Calculated properties

thallium(I) orthovanadate (Tl3VO4) (space group Imm2, #44) by r²SCAN → net spin moment 0.0 μB/atom
defect chalcopyrite zinc gallium sulfide, antisite S on the Ga sublattice (S(Ga)), 2c (0, 0.5, 0.25) by r2SCAN with HSE06 band edges (remark: further charges may be stable) → ZPL position for electron capture by a center of charge 0 1.72 eV, Franck–Condon relaxation energy on electron trapping by the 0 charge state 0.43 eV, mean energy of the phonons coupled to electron capture by a center of charge 0 34 meV, HR factor S, lower limit (e⁻ capture, charge state 0) 12.3, classical barrier for electron capture by multiphonon emission at a center of charge 0 0.99 eV, free-to-bound emission peak (radiative electron capture, initial q = 0) 1.30 eV
SbO(SO4) (space group P-1) by r²SCAN → electron density-of-states effective mass 1.1 m0, effective conduction band density of states (300 K) 2.8e+19 cm⁻³, splitting between the lowest and second-lowest conduction bands 1.58 eV, valence-band hole effective mass 1.3 m0, hole DOS mass mdh 2.7 m0, hole effective density of states (Nv) at 300 K 1.1e+20 cm⁻³
TiPtF6 (space group C2/m, #12) by r2SCAN+rVV10 → elastic modulus c46 -18.5 GPa
magnesium gallium sulfide (MgGa2S4) (space group I-42m, #121) by r²SCAN → elastic modulus c11 72.9 GPa, elastic modulus c12 55.2 GPa, elastic modulus c13 29.2 GPa, elastic modulus c33 63.0 GPa, elastic modulus c44 26.0 GPa, elastic modulus c66 54.4 GPa
wurtz-stannite MnCu2SiS4 by r²SCAN → AFM–PM transition temperature TN 8.9 K, TMF 21 K, Curie–Weiss temperature -24 K, magnon energy bandwidth 2.3 meV, spin-wave velocity along the fastest direction 1.7 km s⁻¹ [measured: Néel temperature 8 K (for Mn, of the Mn moments, from the magnetic susceptibility, on a polycrystal), Curie-Weiss temperature -12.5 K (from the magnetic susceptibility, on a polycrystal)]
B2NP (space group P3m1, #156) by GFN1-xTB (tight binding) → calculated VBM–CBM gap 1.2 eV
AlAu4Ti (space group C2/m, #12) by r²SCAN → ρ × λ (worst axis) 65.8 ×10⁻¹⁶ Ω m²
Sn2Hg3Cs2S8 (space group P-1, #2), Ga replacing Hg (Ga(Hg)) (3-fold site), 1 out of 6 by PBEsol → substitution energy E_sub -0.5 eV
melt-quenched amorphous Fe5Co4B by r²SCAN (remark: a learned potential made the glass; some cells are partly ordered; this method failed its lab check) → phonon thermal conductivity at 300 K 0.97 W/(m·K)
AuAgBaF6 (space group C2, #5), [001]–[010] shear strain: +6.75% by vdW-DF3-opt1 → E_strained − E_unstrained 0.495 meV/atom, shear stress τ 0.151 GPa
bismuth manganese trioxide (BiMnO3) (space group P2_1/c, #14) by r2SCAN+U → B0 124 GPa
AlAgMg2 (space group Amm2, #38) by r²SCAN → width of the energy range where the principal components of Re ε differ in sign 0.00 eV, mean imaginary dielectric constant ε₂ due to interband transitions at wavelengths of 800 to 2500 nm 43
CaZrPd6 (space group P4/mmm) by r²SCAN → EFG tensor eigenvalue Vzz for Ca 0.18 ×10²¹ V/m², electric field gradient asymmetry η at the calcium nucleus 0.00, Ca quadrupolar coupling magnitude 0.175 MHz, position of the highest-frequency peak in the calcium NQR spectrum 0.037 MHz, EFG tensor eigenvalue Vzz for Zr -0.47 ×10²¹ V/m², electric field gradient asymmetry η at the zirconium nucleus 0.00
In2Cu9Ge (space group P4/mmm, #123) by r²SCAN → mean atomic volume 13 Å3/atom
ReYN2 (space group Pnma, #62) by revTPSS → formation enthalpy -0.9 eV/atom
Ga6Pt9Ca2 (space group P6/mmm, #191) by r²SCAN → ρ × λ (worst axis) 27.1 ×10⁻¹⁶ Ω m²
Sm2LaNa3Se6 (space group C2/m, #12) by r2SCAN+rVV10 → effective mass of holes along c* 0.72 m0, hole effective mass along [010] 1.8 m0, a-axis hole mass mh,a 1.8 m0
Ga2Mg2O5 (space group C2/m, #12) by r²SCAN → B0 171 GPa
ZrNiBi2O6 (space group P2_1/c, #14), 300 K by r2SCAN+U → lattice heat conductivity 1.6 W/(m·K), lattice thermal conductivity κ_pure of isotopically pure material 1.6 W/(m·K), phonon thermal conductivity κph in grains of size 100 nm 1.4 W/(m·K), thermal diffusivity due to phonons 0.59 mm²/s, constant-volume heat capacity 2.70 MJ/(m³ K), heat-capacity-weighted anharmonic phonon linewidth as a percentage of frequency 5.9
Lu5Gd3O12 (space group P1, #1) by r²SCAN → G-modulus 67.2 GPa, elastic modulus (E) 176 GPa, Poisson's ratio (μ) 0.31, density ρ 8.76 g/cc, bulk modulus 154 GPa, universal anisotropy 0.09
BaSrMnS3 (space group Pnma) by r2SCAN+rVV10 → hole mass parallel to the c-axis 6.6 m0, a-axis hole mass mh,a 8.9 m0, hole effective mass along [010] 24 m0
Cu3RhLa2 (space group Pmm2, #25) by r²SCAN → reflectance at a wavelength of 450 nm 52 %, reflectance at a wavelength of 550 nm 56 %, reflectance at a wavelength of 633 nm 57 %, reflectance at a wavelength of 650 nm 57 %
CdP2 (space group Pna21), at 1 GPa by GLLB-SC → conduction-band effective mass 0.53 m0
NbTi2CrN4 (space group I-4m2, #119) by PBEsol → calculated VBM–CBM gap 0.0 eV
Ba5SiBi2 (space group Pnma, #62) by r2SCAN shifted to the HSE06 gap with spin–orbit coupling → refractive index in the long-wavelength limit 3.67, high-frequency dielectric constant 13.5, RI at 589 nm 3.20, long-wavelength refractive-index anisotropy 0.257, 589 nm birefringence 0.459, photon energy hν at the 1 per micron onset of direct absorption 0.73 eV
BiAu3S4 (space group I-42m, #121) by MS1 → formation enthalpy 0.2 eV/atom
palladium dibromide (PdBr2) (space group C2/c, #15) by r2SCAN+rVV10 → bulk-to-shear modulus ratio 2.31, longitudinal sound velocity 2.17 km s⁻¹, shear-wave speed cs 1.13 km s⁻¹, average speed of sound 1.27 km s⁻¹, Debye temperature θD 126 K, lower limit of lattice thermal conductivity 0.28 W/(m·K)
Zn3MgS2Te2 (space group C2, #5), +0.8% axial strain in the [100] direction by PET-OMat-S (machine-learned potential) (remark: without LO-TO splitting) → highest-frequency Γ mode without LO–TO splitting 332 1/cm
hexagonal Si3N4(0001) with a cubic ZnS(111)A overlayer by r2SCAN+rVV10 with HSE06 band edges → hole barrier from the film into the substrate -1.06 eV, electron barrier from the substrate into the film -3.45 eV
nickel(II) bis(hydrogencyanamide) (NiC2N4H2) (space group Pnnm, #58) by r²SCAN → specific heat capacity at constant volume cV (T = 298 K) 0.892 J/g·K
Pu2TlKCl8 (space group P2/m, #10) by HSE06 → calculated VBM–CBM gap 3.0 eV